We ran r2SCAN on Ba2Ag4Sn3Ge in P-4m2 and found that its principal EFG component Vzz at the Ba site is 2.54 ×10²¹ V/m², its asymmetry parameter η of the Ba EFG tensor is 0.31, its Ba quadrupolar coupling constant CQ (absolute value) is 14.5 MHz, its highest Ba NQR frequency is 7.37 MHz, its principal EFG component Vzz at the Ge site is -10.2 ×10²¹ V/m² and its asymmetry parameter η of the Ge EFG tensor is 0.00.
When trigonal Rb2PtC2(10-10) with a fcc Ag(100) overlayer is calculated with r²SCAN+rVV10 with HSE06 band edges (remark: this method failed a lab check: a barrier's change between two metals on one substrate), the electron barrier height is 1.36 eV and the hole barrier height is 0.124 eV.
We ran TM on AgMnAlTe3 in Cm (remark: not the ground state) and found that its highest spin moment of any atom is 4.305 μ_B.
We ran HSE06 on ruthenium replacing zinc (site 2 of 2) in 4H-zinc sulphide (1 of 16 replaced) and found that its substitutional energy is 3.13 eV.
We ran r2SCAN on La6Ni2Au in Immm and found that its ρ × λ (worst axis) is 41.1 ×10⁻¹⁶ Ω m².
When Cd2TiSe2S2 in Fmm2 is calculated with PET-OMat-S (machine-learned potential), the formation energy per atom is -0.77 eV atom⁻¹.
We ran r²SCAN+D3(BJ) on Hf2Zr2NbS10 in P3m1 (+0.5% biaxial strain in the (0001) plane) and found that its lattice parameter a is 3.611 Å, its c is 29.18 Å, its density ρ is 4.804 g/cm³, its mean NN distance is 2.537 Å, its min. Zr–1NN distance is 2.550 Å and its distance from Zr to its farthest first-shell neighbor is 2.550 Å.
In the lab, Ag2WO4 (Pnn2) shows an optical gap of 3.22 eV (at an unstated temperature, on a commercial sample). When Ag2WO4 in Pnn2 (on the r2SCAN structure) is calculated with HISS, the calculated Eg (direct) is 3.62 eV.
When NaAuGe in Imm2 is calculated with r2SCAN, the G-modulus is 24.4 GPa, the Young modulus is 64.6 GPa, the Poisson's ratio (μ) is 0.32, the density ρ is 8.04 g/cm³, the bulk modulus is 58.9 GPa and the universal anisotropy is 0.34.
When Pb4SSe2Te in R3m (R3m order with 30% unlike pairs) is calculated with LDA (remark: doubtful: it includes the strain energy of another functional's geometry), the formation energy per atom is -0.50 eV atom⁻¹.
We ran r2SCAN on CaMg3Pd4 in P4/mmm and found that its calcium 3d density of states at the Fermi energy per eV per calcium atom is 0.25 and its palladium 4d density of states at the Fermi energy per eV per palladium atom is 0.16.
We ran r2SCAN on antiperovskite La3AlC and found that its volume per atom is 28.4 A^3/atom.
When Nb2NiTe6 in C2/m is calculated with r²SCAN+rVV10, the nearest-neighbour Ni–Te distance is 2.50 Å and the nearest-neighbour Nb–Te distance is 2.79 Å.
We ran r2SCAN on the (001) facet of CaBiO3 in P21/c (O-terminated, with O and 2 Bi beneath, from the bulk band edges) and found that its surface ionisation energy is 4.91 eV.
When the (100) facet of ZrCrSi in Pnma (Zr-terminated, with Cr beneath) is calculated with r2SCAN, the half the trace of the surface stress tensor (tensile positive) is 0.1 N/m.
We ran r2SCAN on Ir2ZnGa in P4/mmm and found that its N(EF) including spin-orbit coupling is 0.25 per eV per atom.
When CdI2-type magnesium iodide is calculated with HSE06, the calculated VBM–CBM gap is 4.46 eV.
When electrons in yttrium calcium oxoborate in Cm is calculated with HSE06 + SOC, the Seebeck coefficient (1e+18 cm⁻³ doping, 900 K) is -591 μV K⁻¹, the Seebeck coefficient (1e+19 cm⁻³ doping, 900 K) is -394 μV K⁻¹, the Seebeck coefficient (1e+20 cm⁻³ doping, 900 K) is -208 μV K⁻¹ and the Seebeck coefficient (1e+21 cm⁻³ doping, 900 K) is -70 μV K⁻¹.
When PbBiFeHfO6 in R3 is calculated with r²SCAN+U, the volume per atom is 13.4 A^3/atom.
When oxygen replacing fluorine in ScRhF6 in R-3 (under the most favorable growth conditions for the defect) is calculated with r²SCAN with HSE06 band edges, the E_form (EF at midgap) is 1.45 eV.
When a zinc-on-sulfur antisite in Zn3P2S8 in P-4n2 (Wyckoff site 8i, x = 0.02, y = 0.75, z = 0.86) is calculated with r²SCAN with HSE06 band edges, the unpaired electron count at charge +2 is 0.00, the unpaired electron count at charge 0 is 0.00, the unpaired electron count at charge -1 is 1 and the unpaired electron count at charge -2 is 0.00.
When HfV2B4 in Immm is calculated with r2SCAN, the calculated VBM–CBM gap is 0.00 eV.
When Sc2Ga in P63/mmc is calculated with r2SCAN, the abs. cross section per particle volume (small sphere in water, 400–700 nm) is 17 μm²/μm³ and the abs. cross section per particle volume (small sphere in water, 700–1350 nm) is 5.0 μm²/μm³.
We ran r²SCAN+rVV10 on amorphous Si48Se52 (remark: a learned potential made the glass) and found that its density ρ is 3.233 g/cm³, its Young modulus is 29.018 GPa, its average coordination number Z is 2.960, its mean bond length ⟨d⟩ is 2.317 Å and its formation energy per atom (E_form) is -0.259 eV atom⁻¹.
We ran r²SCAN with HSE06 band edges on the calcium self-interstitial in SrCaSn in Pnma (under the most favorable growth conditions for the defect) (remark: further charges may be stable) and found that its defect formation energy ΔHD,q (q = +2, EF = EV) is 1.09 eV, its defect formation energy ΔHD,q (q = +1, EF = EV) is 1.73 eV and its defect formation energy ΔHD,q (q = 0, EF = EV) is 2.40 eV.
We ran r²SCAN+D4 on Be2CuInS4 in I-42m and found that its lowest ω_opt(Γ) (< 0 if imaginary) is 110.7 cm-1, its average high-frequency dielectric constant is 6.129, its long-wavelength index of refraction (isotropic average) is 2.476 and its optical anisotropy Δn (ne − no) is 0.059.
We ran r²SCAN shifted to the HSE06 gap on RbK2HgF6 in P21/c and found that its static index of refraction (electronic only) is 1.57, its electronic dielectric constant is 2.45, its n at 589 nm is 1.63, its optical birefringence (λ → ∞) is 0.096, its birefringence at 589 nm is 0.119 and its lowest photon energy with direct absorption coefficient α_dir ≥ 1 μm⁻¹ is 1.65 eV.
We ran r²SCAN+rVV10 with HSE06 band edges on hexagonal LaSeF(0001) on a trigonal SrZn2As2(0001) substrate and found that its Ev(film) - Ev(substrate) is -0.41 eV and its Ec(film) - Ec(substrate) is 0.95 eV.
We ran HSE06 on silicon replacing aluminum in Cu2InAlTe4 in I-42m and found that its (0/+) CTL above the VBM is 1.17 eV and its (0/+) CTL below the CBM is 0.02 eV.
As measured, ReB2 (P63/mmc) has a bulk modulus of 317 GPa (polycrystal, 300 K, resonant ultrasound spectroscopy). When hexagonal rhenium diboride in P63/mmc is calculated with PBE, the bulk modulus B is 340 GPa.
When KPbRhO4 in Imma is calculated with r2SCAN, the energy above the convex hull is 70 meV atom⁻¹, the energy of cohesion is 4.09 eV atom⁻¹, the density ρ is 6.52 g/cm³ and the heat of formation with spin-orbit effects included is -1.132 eV atom⁻¹.
We ran mBEEF on RbPrSe2 in R-3m (under 2 GPa pressure) and found that its magnetization M is 0.50 μB/atom.